Calculated properties

O3-NaScO2 (R-3m), (0001)-plane biaxial strain: +1% by GGA-PBEsol (remark: doubtful) -> phonon thermal conductivity along the c-axis at 300 K 5.234 W/(m K)
sulvanite-type copper tantalum sulfide by r2SCAN+rVV10 -> calculated Kane energy at the minimum direct band gap 0.03 eV
NbW2CN2 (Cm), (001)-plane biaxial strain: +0.75% by GGA-PBEsol -> mean atomic volume 10.4 Å3/atom
BiSbSe3, 2D form, biaxially strained in plane by +2% by MACE-MPA-0 (machine-learned potential) -> lowest ω_opt(Γ) (< 0 if imaginary) 43.59 cm-1
Na3InV2O8 (C2/m) by HSE06 -> calculated bandgap 4.89 eV
YAlTeO6 (P312) by r²SCAN -> mass per unit volume 5.28 g/cc, energy of cohesion 5.60 eV/atom
NaInS2 (C2/m) by GGA-PBEsol -> B_0 51 GPa
MgZn2S3 (I-4m2) by revPBE -> calculated lowest direct bandgap 2.651 eV
Sr3Sn2O7 (I4/mmm) by HSE06 -> calculated lowest direct bandgap 4.385 eV
ZrICl (P-6m2), temperature: 300 by Boltzmann equation in PET-MAD (on a structure that the potential relaxed and DFT didn't) -> average κ_L at 300 K (MLIP, BTE) 8.60 W/(m K), κ_ph at 300 K along the most thermally conductive direction, from the BTE using a machine learning potential (MLP) 12.70 W/(m K), lowest principal lattice thermal conductivity (LTC) at 300 K from a phonon BTE calculation with a machine learning potential (MLP) 0.30 W/(m K), ratio of maximum to minimum directional lattice thermal conductivity at 300 K from the Boltzmann transport equation with a machine learning interatomic potential 50.05, mean phonon thermal conductivity κ_ph at 300 K for isotopically pure material (Boltzmann transport, machine-learned force field) 8.80 W/(m K), MLIP-BTE average phonon linewidth normalized by frequency at 300 K 1.1 %
TlLaSnCl6 (P3) by r2SCAN+rVV10 -> mean atomic volume 26.0 Å3/atom
CsCl-type YCu by GGA-PBEsol -> density of electronic states g(E) within roughly 0.2 eV on either side of the Fermi level 0.567 states/eV per atom, average electron speed at the Fermi level 5.987 10⁵ m/s, Drude plasma energy ħω_p averaged over directions 5.229 eV, directionally averaged resistivity–mean free path product 11.13 10⁻¹⁶ Ω m²
RbBiCl3F (Pmma) by r²SCAN -> clamped-ion dielectric permittivity ε(∞) 3.38
RhPSe (Pca21) by r²SCAN -> mass per unit volume 7.13 g/cc, energy relative to competing phases -128 meV/atom, energy of cohesion 4.54 eV/atom; vs experiment: RhPSe (pyrite type, P213): density = 7.26 g/cm³ (298 K, ordered, X-ray density)
RbRaBr3 (Pnma) by r²SCAN -> mean atomic volume 39.0 Å3/atom
Cs2HfCl6 (Fm-3m) by r²SCAN -> mean atomic volume 32.1 Å3/atom
alpha-NaVO3 (C2/c) by HSE06 -> calculated bandgap 4.87 eV; vs experiment: band gap = 3.1 eV (powder, 295 K, diffuse reflectance)
Cu4Se3S (P-43m) by r²SCAN -> mass per unit volume 5.60 g/cc, energy relative to competing phases 14 meV/atom, energy of cohesion 3.48 eV/atom, electronic DOS g(E_F) 0.80 per eV per atom
FeRh8 (I4/mmm) by r²SCAN -> magnetization M 0.20 μB per atom
calcium bromide (C2/c) by HSE06 -> calculated bandgap 5.81 eV
K2NiCoCl6 (P2_1/c) by r2SCAN+U+rVV10 -> largest atomic magnetic moment 2.64 μ_B, saturation magnetization 0.00 T, energy change from FM to the most stable non-FM ordering -86 meV per magnetic atom
SrMgAsH (P3m1) by r²SCAN (remark: without LO-TO splitting) -> maximum zone-center phonon frequency (no LO-TO splitting) 1012 cm-1
half-Heusler ScPdSb by r2SCAN, of the electrons alone -> index of refraction 4.023, optical birefringence 0.000
PaPtP (P6_3/mmc) by GGA-PBEsol -> mass per unit volume 13.61 g/cc, electronic DOS g(E_F) 0.78 per eV per atom
MgNiGa (Imma) by r²SCAN -> ΔH_f -0.37 eV/atom
KZnSb (P6_3/mmc) by DD-RSH-CAM with spin-orbit coupling -> calculated smallest vertical gap relative to the band gap E_g, both from DD-RSH-CAM 0.00 eV
HfSSe (P2_1/m), 2D form, layer number N = 1 by r2SCAN+D3(BJ) -> cleavage energy 0.32 J/m^2
Rb6Po2S (I4/mmm) by r2SCAN+rVV10 -> ΔH_f -1.09 eV/atom
Ba4CoFe3O11 (P4/mmm) by r²SCAN -> calculated bandgap 0.00 eV
Ga2NP (P3m1) by GGA-PBEsol -> Debye temperature (elastic) 449.9 K
Cs2MgGe4 (F-43m), temperature: 300, doping: 20 by r2SCAN's bands with HSE06's correction to the gap (with spin-orbit coupling) -> calculated band gap (+) or band overlap (−) with spin–orbit coupling 1.67 eV
HfOF2 (P4/mmm) by r²SCAN -> calculated bandgap 4.28 eV